crystal & space group & system & lab value & functional & result \\
\hline
Cu3Au-type Ni$_{3}$Sn & - & - & Ni3Sn (P63/mmc): Sommerfeld coefficient 9 mJ/(mol K²) (from the heat capacity, on a polycrystal) & PBEsol+DMFT & electronic heat capacity coefficient γ 9.420 mJ/(mol K²) \\
Mg$_{2}$CuAuAs$_{2}$ & Pm & - & - & DFT (r2SCAN) & energy above hull 61 meV/atom; cohesive energy 3.16 eV/atom; states at Fermi level 0.03 per eV per atom; unenhanced Sommerfeld coefficient 0.36 mJ/(mol K²); density 6.86 g/cm³; formation energy with spin-orbit coupling -0.417 eV/atom \\
Hf3NbCN3 & P3m1 & - & - & PBEsol+DMFT & electronic heat capacity coefficient γ 4.680 mJ/(mol K²) \\
Sc2Mg2Ru & I4/mmm & - & - & PET-MAD, by thermodynamic integration & melting point by a universal potential 1267 K; heat of fusion by a universal potential 90.0 kJ/mol; change of volume on melting by a universal potential 2.3 % \\
Sc4Zn2Al5 & P2/m & - & - & DFT (r2SCAN) & energy above hull 91 meV/atom; cohesive energy 3.77 eV/atom; states at Fermi level 0.64 per eV per atom; unenhanced Sommerfeld coefficient 16.5 mJ/(mol K²); density 3.65 g/cm³ \\
Pd2Sb & Cmc21 & - & density 10.694 g/cm³ (naldrettite, calculated from X-ray cell) & DFT (r2SCAN) & energy above hull 0.0 meV/atom; cohesive energy 4.03 eV/atom; states at Fermi level 0.24 per eV per atom; unenhanced Sommerfeld coefficient 1.68 mJ/(mol K²); density 10.53 g/cm³; formation energy with spin-orbit coupling -0.437 eV/atom \\
LaTl$_{2}$Sn & P4/mmm & - & - & DFT (r2SCAN) & energy above hull 2 meV/atom; cohesive energy 3.33 eV/atom; states at Fermi level 0.61 per eV per atom; unenhanced Sommerfeld coefficient 5.72 mJ/(mol K²); density 9.70 g/cm³; formation energy with spin-orbit coupling -0.516 eV/atom \\
CoPd$_{2}$Pt$_{2}$Ni$_{4}$ & Imm2 & - & - & PBEsol+DMFT & electronic heat capacity coefficient γ 153.00 mJ/(mol K²) \\
ZnTi$_{3}$N$_{2}$ & P6$_{3}$/mmc & - & - & r²SCAN, harmonic & vibrational entropy at 298 K by r2SCAN 119.4 J/(mol K); highest phonon at Γ without the LO shift by r2SCAN 591 cm⁻¹; most imaginary phonon (negative, or 0 if there is none) by r2SCAN 0 cm⁻¹; lowest optical phonon at Γ (negative if imaginary) by r2SCAN 67 cm⁻¹; mean phonon frequency by r2SCAN 338 cm⁻¹; zero-point energy by r2SCAN 62.9 meV per atom \\
SrCo$_{4}$Ge$_{6}$ & I$\bar{4}$2m & - & - & DFT (r2SCAN) & energy above hull 55 meV/atom; cohesive energy 4.18 eV/atom; states at Fermi level 0.37 per eV per atom; unenhanced Sommerfeld coefficient 9.7 mJ/(mol K²); density 7.41 g/cm³ \\
Sc$_{2}$MgAl & P4/mmm & - & - & DFT (r2SCAN) & energy above hull 27 meV/atom; cohesive energy 3.61 eV/atom; states at Fermi level 0.58 per eV per atom; unenhanced Sommerfeld coefficient 5.44 mJ/(mol K²); density 2.78 g/cm³ \\
NbSnPtS$_{6}$ & P3m1 & at 2 gigapascals & - & PBEsol+DMFT & electronic heat capacity coefficient γ 7.389 mJ/(mol K²) \\
Sc$_{2}$TiAl$_{3}$ & P6$_{3}$/mmc & - & - & DFT (r2SCAN) & energy above hull 42 meV/atom; cohesive energy 4.34 eV/atom; states at Fermi level 0.75 per eV per atom; unenhanced Sommerfeld coefficient 10.68 mJ/(mol K²); density 3.21 g/cm³ \\
Mg$_{2}$NbN$_{3}$ & C2/c & - & - & r²SCAN, harmonic, at constant volume & harmonic heat capacity at 298 K by r2SCAN 107.4 J/(mol K) \\
W7Mo4Cr & P1 & - & - & DFT (r2SCAN) & energy above hull 56 meV/atom; cohesive energy 6.76 eV/atom; states at Fermi level 0.45 per eV per atom; unenhanced Sommerfeld coefficient 12.6 mJ/(mol K²); density 15.32 g/cm³; formation energy with spin-orbit coupling 0.060 eV/atom \\
V$_{11}$Ru & Immm & - & - & DFT (r2SCAN) & energy above hull 1 meV/atom; cohesive energy 4.94 eV/atom; states at Fermi level 1.27 per eV per atom; unenhanced Sommerfeld coefficient 35.8 mJ/(mol K²); density 6.93 g/cm³ \\